HfZr2Ag in P4/mmm was studied in DFT-r2SCAN, where its modulus of rigidity equals 50.0 GPa, its Young's modulus E equals 129 GPa, its transverse contraction ratio equals 0.30, its mass density equals 9.10 g/cm^3, its modulus of hydrostatic compression equals 106 GPa and its Ranganathan–Ostoja-Starzewski anisotropy index equals 0.72.
Within r²SCAN+rVV10, PtTe in P4_2/mmc is found to have a modulus of rigidity of 15.1 GPa, a Young's modulus E of 43.1 GPa, a transverse contraction ratio of 0.43, a mass density of 10.2 g/cm^3, a modulus of hydrostatic compression of 89.8 GPa and a Ranganathan–Ostoja-Starzewski anisotropy index of 11.
Within DFT-r2SCAN, α-SrCN2 in Pnma is found to have a modulus of rigidity of 17.3 GPa, a Young's modulus E of 47.0 GPa, a transverse contraction ratio of 0.36, a mass density of 3.18 g/cm^3, a modulus of hydrostatic compression of 56.5 GPa and a Ranganathan–Ostoja-Starzewski anisotropy index of 0.51.
La5Mg in P4/mmm was studied in DFT-r2SCAN, where its modulus of rigidity equals 16.4 GPa, its Young's modulus E equals 40.1 GPa, its transverse contraction ratio equals 0.22, its mass density equals 5.47 g/cm^3, its modulus of hydrostatic compression equals 23.6 GPa and its Ranganathan–Ostoja-Starzewski anisotropy index equals 2.5.
Within r²SCAN+rVV10, SrCa2F in Fd-3m is found to have a modulus of rigidity of 15.0 GPa, a Young's modulus E of 37.7 GPa, a transverse contraction ratio of 0.26, a mass density of 2.13 g/cm^3, a modulus of hydrostatic compression of 25.9 GPa and a Ranganathan–Ostoja-Starzewski anisotropy index of 0.05.
LiIrSe2 in R-3m was studied in r²SCAN+rVV10, where its modulus of rigidity equals 31 GPa and its Young's modulus E equals 80 GPa.
Ta2VW3 in P4/mmm was studied in DFT-r2SCAN, where its modulus of rigidity equals 63.8 GPa, its Young's modulus E equals 177 GPa, its transverse contraction ratio equals 0.38, its mass density equals 16.6 g/cm^3, its modulus of hydrostatic compression equals 256 GPa and its Ranganathan–Ostoja-Starzewski anisotropy index equals 0.31.
LiSr3Cd in Cmcm was studied in r²SCAN+rVV10, where its modulus of rigidity equals 10 GPa and its Young's modulus E equals 26 GPa.
Within r²SCAN+rVV10, Y6NiBr10 in P-1 is found to have a modulus of rigidity of 15.2 GPa, a Young's modulus E of 37.6 GPa, a transverse contraction ratio of 0.24, a mass density of 4.50 g/cm^3, a modulus of hydrostatic compression of 22.6 GPa and a Ranganathan–Ostoja-Starzewski anisotropy index of 1.0.
Zr2Cu2Zn15 in R-3m was studied in DFT-r2SCAN, where its modulus of rigidity equals 66.8 GPa, its Young's modulus E equals 168 GPa, its transverse contraction ratio equals 0.26, its mass density equals 7.82 g/cm^3, its modulus of hydrostatic compression equals 116 GPa and its Ranganathan–Ostoja-Starzewski anisotropy index equals 0.04.
In2GaAl2O6N in P63mc was studied in DFT-r2SCAN, where its modulus of rigidity equals 97 GPa and its Young's modulus E equals 251 GPa.
Sc4CoZn3 in P4/mmm was studied in DFT-r2SCAN, where its modulus of rigidity equals 53.1 GPa, its Young's modulus E equals 132 GPa, its transverse contraction ratio equals 0.24, its mass density equals 5.08 g/cm^3, its modulus of hydrostatic compression equals 85.7 GPa and its Ranganathan–Ostoja-Starzewski anisotropy index equals 0.73.
Within DFT-r2SCAN, Sm3Cu3Sb4 in I-43d is found to have a modulus of rigidity of 54.5 GPa, a Young's modulus E of 134 GPa, a transverse contraction ratio of 0.22, a mass density of 8.31 g/cm^3, a modulus of hydrostatic compression of 80.9 GPa and a Ranganathan–Ostoja-Starzewski anisotropy index of 0.00.
sylvanite (AgAuTe4) was studied in r²SCAN+rVV10, where its modulus of rigidity equals 21.0 GPa, its Young's modulus E equals 52.8 GPa, its transverse contraction ratio equals 0.26, its mass density equals 7.95 g/cm^3, its modulus of hydrostatic compression equals 34.9 GPa and its Ranganathan–Ostoja-Starzewski anisotropy index equals 1.2. Measurements on AgAuTe4 (P2/c) find a density of 8.16 g/cm³ (sylvanite, from specific gravity) and a bulk modulus of 41.1 GPa (low-pressure monoclinic P2/c, single crystal, 300 K, high-pressure XRD).
NbWMo2 in Immm was studied in DFT-r2SCAN, where its modulus of rigidity equals 116 GPa, its Young's modulus E equals 302 GPa, its transverse contraction ratio equals 0.31, its mass density equals 12 g/cm^3, its modulus of hydrostatic compression equals 258 GPa and its Ranganathan–Ostoja-Starzewski anisotropy index equals 0.28.
Sc7Ir2S2 in Imm2 was studied in DFT-r2SCAN, where its modulus of rigidity equals 44 GPa and its Young's modulus E equals 115 GPa.
Zr6CuTe2 in P-62m was studied in DFT-r2SCAN, where its modulus of rigidity equals 61.0 GPa, its Young's modulus E equals 156 GPa, its transverse contraction ratio equals 0.28, its mass density equals 7.43 g/cm^3, its modulus of hydrostatic compression equals 118 GPa and its Ranganathan–Ostoja-Starzewski anisotropy index equals 0.05.
GdAuSn in P63mc was studied in DFT-r2SCAN, where its modulus of rigidity equals 46.3 GPa, its Young's modulus E equals 117 GPa, its transverse contraction ratio equals 0.27, its mass density equals 10.9 g/cm^3, its modulus of hydrostatic compression equals 82.0 GPa and its Ranganathan–Ostoja-Starzewski anisotropy index equals 0.22.
Within r²SCAN+rVV10, BI3 in P63/m is found to have a modulus of rigidity of 5.7 GPa, a Young's modulus E of 13.8 GPa, a transverse contraction ratio of 0.22, a mass density of 4.28 g/cm^3, a modulus of hydrostatic compression of 8.1 GPa and a Ranganathan–Ostoja-Starzewski anisotropy index of 0.51. When it is measured, the density is 3.96 g/cm³ (298 K).
Within DFT-r2SCAN, ScAuSi in P6_3mc is found to have a modulus of rigidity of 63.9 GPa, a Young's modulus E of 163 GPa, a transverse contraction ratio of 0.28, a mass density of 8.40 g/cm^3, a modulus of hydrostatic compression of 120 GPa and a Ranganathan–Ostoja-Starzewski anisotropy index of 0.19.
calcium pyrotantalate in Fd-3m was studied in DFT-r2SCAN, where its modulus of rigidity equals 108 GPa and its Young's modulus E equals 266 GPa.
Within DFT-r2SCAN, titanium diphosphide in Pnma is found to have a modulus of rigidity of 95.5 GPa, a Young's modulus E of 232 GPa, a transverse contraction ratio of 0.22, a mass density of 4.28 g/cm^3, a modulus of hydrostatic compression of 136 GPa and a Ranganathan–Ostoja-Starzewski anisotropy index of 0.27. Measurements on TiP2 (phase not stated) find a density of 4.272 g/cm³ (X-ray).
Within DFT-PBEsol, ZrTi2Rh in Cmcm is found to have a modulus of rigidity of 26 GPa and a Young's modulus E of 73 GPa.
YAl6Si18O2N30 in P1 was studied in DFT-r2SCAN, where its modulus of rigidity equals 123 GPa, its Young's modulus E equals 309 GPa, its transverse contraction ratio equals 0.26, its mass density equals 3.28 g/cm^3, its modulus of hydrostatic compression equals 214 GPa and its Ranganathan–Ostoja-Starzewski anisotropy index equals 0.08.